HgC₄N₂H₄Cl₂ [C2/m, #12] was studied in r2SCAN+rVV10 and r2SCAN, where its electron Frohlich coupling equals 4.55, its electron polaron binding equals 100 meV, its electron polaron mass equals 5.3 m_e, its hole Frohlich coupling equals 4.25, its hole polaron binding equals 95 meV and its mean longitudinal polar phonon equals 21 meV. Pd₈AgTe₂ [C2/m, #12] was studied in r²SCAN, where its energy of formation equals -0.21 eV per atom. Within DFT-LDA, SnCu₃O₄ [Pc, #7] is found to have a density of states within about 0.4 eV of the Fermi level of 0.622 states/eV per atom, a spin polarisation near the Fermi level of -10.17 % and a largest spin moment on one atom of 0.184 μB. Within r²SCAN, Sn₂S₃Se [Ima2, #46] ((001)-plane biaxial strain: -2%) is found to have a lowest optical phonon at the zone centre (negative if imaginary) of 58.99 cm⁻¹, a mean lattice thermal conductivity at 300 K of 5.803 W/(m K) and a mean lattice thermal conductivity at 300 K with a single isotope of each element of 5.894 W/(m K). Within BEEF-vdW, MgTaZn₂ [Fm3̄m, #225] is found to have a volume of 16.8 Å³ per atom. CaPdPtGa₅ [Imm2, #44] was studied in r²SCAN, where its quadrupole coupling size (Pd) equals 36.5 MHz and its highest NQR line (Pd) equals 9.71 MHz. Within r²SCAN, BaZnSnF₆ [P3, #143] is found to have an energy above hull of 49 meV/atom, a cohesive energy of 4.38 eV/atom, a density of 5.37 g/cm³ and a formation energy with spin-orbit coupling of -3.038 eV/atom. Si vacancy in Ca2SiS4 [Pnma] was studied in r2SCAN with HSE06 band edges (remark: further charges may be stable), where its emission width at 300 K (hole capture at charge -2) equals 0.53 eV. Mn₂InO₅ [Cmcm, #63] was studied in r2SCAN+U (remark: metallic, and in good metals electrons carry most of the heat), where its bulk over shear modulus equals 2.49, its longitudinal sound speed equals 6.66 km/s, its transverse sound speed equals 3.41 km/s, its mean sound speed equals 3.81 km/s, its Debye temperature equals 496 K and its minimum lattice thermal conductivity equals 1.4 W/(m K). Within r²SCAN, Y₅Pu₃Se₈ [R3̄m, #166] (remark: the crystal is unstable) is found to have an energy given off on taking up solid Al of 0.55 eV per Al atom. SrCr₂SnO₆ [R3, #146] was studied in r2SCAN+U, where its shear modulus equals 89.6 GPa, its Young's modulus equals 229 GPa, its Poisson ratio equals 0.28, its density equals 5.87 g/cm³, its hydrostatic bulk modulus equals 167 GPa and its universal anisotropy index equals 0.10. Within r²SCAN, La₂MgAg₃Al₄ [P4̄m2, #115] is found to have a states at the Fermi level of 0.51 per eV per atom. Within r2SCAN+rVV10, Sr(OH)Br·4H₂O [P1̄, #2] is found to have a hole mass (at 9° from the normal to the ab plane) of 1.7 m_e and a hole mass (at 9° from a) of 17 m_e. Within r²SCAN, Pd₃Ag₂Se₂ [C2/m, #12] is found to have a plasma frequency of 3.13 eV, a rms Fermi velocity of 4.14 ×10⁵ m/s, a resistivity times mean free path of 22.4 ×10⁻¹⁶ Ω m², a lowest plasma frequency of 2.42 eV, a highest plasma frequency of 3.57 eV and a resistivity times mean free path along best axis of 17.4 ×10⁻¹⁶ Ω m². cubic YOF [F4̄3m, #216] was studied in B1WC, where its calculated smallest direct gap equals 7.450 eV. In the lab, YOF (R-3m) shows a band gap of 7.2 eV (powder). Within r²SCAN, Pd₂SnSe₃ [P3̄m1, #164] is found to have a net moment of 0.00 μB per atom.